Simulation summary

| formula | symmetry | case | expt. | functional | remark | result |
|---|---|---|---|---|---|---|
| Li2PtCl6 | Fm-3m, #225 | - | - | SCAN | - | orientationally averaged effective hole mass (harmonic average) 2.109 mₑ |
| LaThTaO6 | P321 | - | - | r²SCAN | - | calculated minimum vertical gap between the valence and conduction bands 4.58 eV |
| HfZrIr | Fmmm | - | - | r2SCAN+rVV10 | - | formation enthalpy -0.7 eV/atom |
| HBO<sub>2</sub> (metaboric acid) | P3<sub>2</sub>, #145 | - | HBO2 (phase not stated): formation enthalpy = -794.25 kJ/mol (298.15 K) | r2SCAN+rVV10 | - | formation enthalpy -2.0 eV/atom |
| K<sub>2</sub>FeBr<sub>4</sub> | I-42m, #121 | - | - | r2SCAN+U+rVV10 | - | calculated band gap 2.9 eV |
| beta-copper(I) tetraiodomercurate(II) | - | - | - | r²SCAN | - | ε<sub>∞</sub> (r2SCAN) 6.48 |
| Ga<sub>2</sub>Si<sub>2</sub>O<sub>7</sub> | P-1, #2 | - | - | r²SCAN | without LO-TO splitting | highest-frequency Γ mode without LO–TO splitting 1160 cm-1 |
| CaSn(AsO<sub>4</sub>)<sub>2</sub> | C2/m, #12 | - | - | HSE06 | - | calculated band gap 4.3 eV |
| zinc-blende ZnS | - | under biaxial strain of -1% in the (001) plane | unstrained ZnS (zincblende, F-43m): band gap = 3.54 eV (300 K, direct) | PBEsol+D3 | - | calculated lowest direct bandgap 2.451 eV |
| ZrCo<sub>3</sub>Be<sub>2</sub> | P6/mmm, #191 | - | - | GGA-PBE | - | calculated band gap 0.0 eV |
| MgV<sub>2</sub>O<sub>4</sub> | I4<sub>1</sub>/a, #88 | element: Li | - | r2SCAN+U | - | average Li binding energy at interstitial sites 1.52 eV/atom; average Li insertion potential vs. Li metal 1.52 V; volume expansion upon Li insertion -1.1 %; E<sub>hull</sub> of the Li-filled phase (that phase excluded from the hull) -10 meV per atom; strain ε<sub>max</sub> after filling with Li 1.2 % |
| MnB | - | (001) film, about 8 Å thick, with Co for the outermost Mn | - | revPBE | - | density of states N(E) averaged over approximately E<sub>F</sub> ± 0.2 eV 0.608 states/eV per atom; spin polarisation near the Fermi level 13.70 %; maximum spin magnetic moment on a single atom 2.047 Bohr magnetons |
| TaNbSi | P3m1, #156 | - | - | GGA-PBEsol | - | elastic stiffness coefficient c<sub>13</sub> 153.4 GPa; elastic stiffness coefficient c<sub>33</sub> 269.9 GPa; elastic stiffness coefficient c<sub>44</sub> 82.97 GPa; polarization-averaged intraband plasma energy 5.000 eV; free-carrier plasma energy in the ab plane 5.296 eV; unscreened plasma frequency along c 4.347 eV |
| BaSnGe<sub>3</sub>O<sub>9</sub> | P-6c2, #188 | - | - | r2SCAN+rVV10 | - | calculated band gap 3.7 eV |
| TiRuAgCu | I-4m2, #119 | - | - | GGA-PBEsol | - | ρ(300 K) 27 micro-ohm cm |
| KLiTe | P4/nmm | - | volume = 30.12 Å³/atom (diffraction) | GGA-PBEsol | - | V/N 29 A^3/atom |
| HgZn<sub>2</sub>SeTe<sub>2</sub> | I-4m2, #119 | - | - | Stillinger-Weber (force field) | - | elastic stiffness coefficient c<sub>44</sub> 27.55 GPa; ν<sub>H</sub> 0.336; longitudinal sound velocity v<sub>l</sub> (polycrystalline) 3.565 km/s; transverse acoustic velocity v<sub>T</sub> in polycrystalline form 1.772 km/s; Debye temperature from elastic constants 194.9 K |
| TiNbGe | P3m1, #156 | - | - | r²SCAN | - | lowest q = 0 optical phonon frequency ν<sub>opt</sub> (minus sign if imaginary) 106.8 cm-1 |
| cubic barium fluoride | Fm-3m, #225 | +3% strain applied along the [110] axis | - | PET-OMAD-S (machine-learned potential) | - | strain energy 3.160 meV per atom; axial stress under uniaxial loading (tensile positive) 1.723 GPa |
| ScRu<sub>2</sub>Si<sub>2</sub> | I4/mmm, #139 | - | - | PBEsol, Reuss's bound at 300 K | - | bulk modulus in the Reuss approximation at room temperature calculated with the PBEsol functional 170 GPa |
| Ba<sub>2</sub>TeCl<sub>3</sub> | I4/mmm, #139 | - | - | r²SCAN | - | density 4.01 g/cc; ΔE vs. competing phases 37 meV per atom; energy of cohesion 4.24 eV/atom |
| ZrHfC<sub>2</sub> | P-6m2, #187 | - | - | GGA-PBEsol | - | lowest q = 0 optical phonon frequency ν<sub>opt</sub> (minus sign if imaginary) 189.8 cm-1 |
| BN | F-43m | at 4 GPa | BN (F-43m) at ambient pressure: volume = 5.91 Å³/atom (diffraction) | r²SCAN | - | V/N 6 A^3/atom |
| Al<sub>2</sub>CrI<sub>2</sub>Cl<sub>8</sub> | C2/m, #12 | - | - | r2SCAN+U | - | density 2.41 g/cc; ΔE vs. competing phases 64 meV per atom |